Volume: theory against experiment

HfRhGe2 (Pbam). Calculations give 16.2 Å³/atom with r²SCAN. Experiment gives 16.35 Å³/atom (diffraction).

Cs3Ta2S11 (P21/c). Calculations give 28.99 Å³/atom with r²SCAN+rVV10. Measurements give 29.27 Å³/atom (293 K, diffraction).

Pr3Sb5O12 (I-43m). Calculations give 17.15 Å³/atom with r²SCAN. Experiment gives 16.80 Å³/atom (diffraction).

infinite-layer SrFeO2 (P4/mmm). Calculations give 14.43 Å³/atom with SevenNet-l3i5 (machine-learned potential), 14.47 Å³/atom with MACE-MPA-0 (machine-learned potential), 13.73 Å³/atom with r²SCAN, 13.87 Å³/atom with r²SCAN+U, 13.56 Å³/atom with r²SCAN+rVV10, 13.5 Å³/atom with GGA-PBE, 13.7 Å³/atom with r²SCAN+U+rVV10 and 13.82 Å³/atom with HSE. Measurements give 13.84 Å³/atom (diffraction).

Co8O2(TeO6)(AsO4)2 (Cmce). Calculations give 11.27 Å³/atom with r²SCAN+U. Measurements give 11.23 Å³/atom (diffraction).

C3H6NNaO4 (P21/c). Calculations give 8.46 Å³/atom with r²SCAN+rVV10. Experiment gives 9.08 Å³/atom (293 K, diffraction).

ZnBr2 (I41/acd). Calculations give 31.07 Å³/atom with GGA-PBEsol, 28.41 Å³/atom with HSE06+D3, 28.97 Å³/atom with r²SCAN+D3, 29.02 Å³/atom with PBE+D3, 32.21 Å³/atom with MS2, 26.63 Å³/atom with LDA, 32.11 Å³/atom with vdW-DF2 and 31.24 Å³/atom with r²SCAN. Experiment gives 29.42 Å³/atom (diffraction).

CeAu2In (Fm-3m). Calculations give 22.55 Å³/atom with PET-OMat-S (machine-learned potential), 21.44 Å³/atom with GGA-PBEsol, 21.36 Å³/atom with AM05, 22.7 Å³/atom with SevenNet-0 (machine-learned potential), 22.55 Å³/atom with r²SCAN and 22.91 Å³/atom with optPBE-vdW. Measurements give 22.28 Å³/atom (diffraction).

C6H9NO4 (P212121). Calculations give 7.96 Å³/atom with r²SCAN+rVV10. Experiment gives 8.45 Å³/atom (190 K, diffraction).

GdAu3Al7 (R-3c). Calculations give 18.28 Å³/atom with PBE+U, 18.26 Å³/atom with MACE-MPA-0 (machine-learned potential), 18.31 Å³/atom with GGA-PBE and 17.94 Å³/atom with r²SCAN. Measurements give 17.76 Å³/atom (diffraction).

C10H8N2 (P21/c). Calculations give 10.07 Å³/atom with r²SCAN+rVV10+SOC, 10.51 Å³/atom with HSE06+D3, 10.15 Å³/atom with r²SCAN+D3(BJ), 10.19 Å³/atom with PET-MAD-S 1.6+D3(BJ) (machine-learned potential), 10.07 Å³/atom with r²SCAN+rVV10, 11.56 Å³/atom with BEEF-vdW, 10.08 Å³/atom with rVV10 and 9.212 Å³/atom with LDA. Measurements give 10.67 Å³/atom (100 K, diffraction).

C6H20N2O9Pt (P-1). Calculations give 8.16 Å³/atom with r²SCAN+rVV10. Measurements give 8.39 Å³/atom (100 K, diffraction).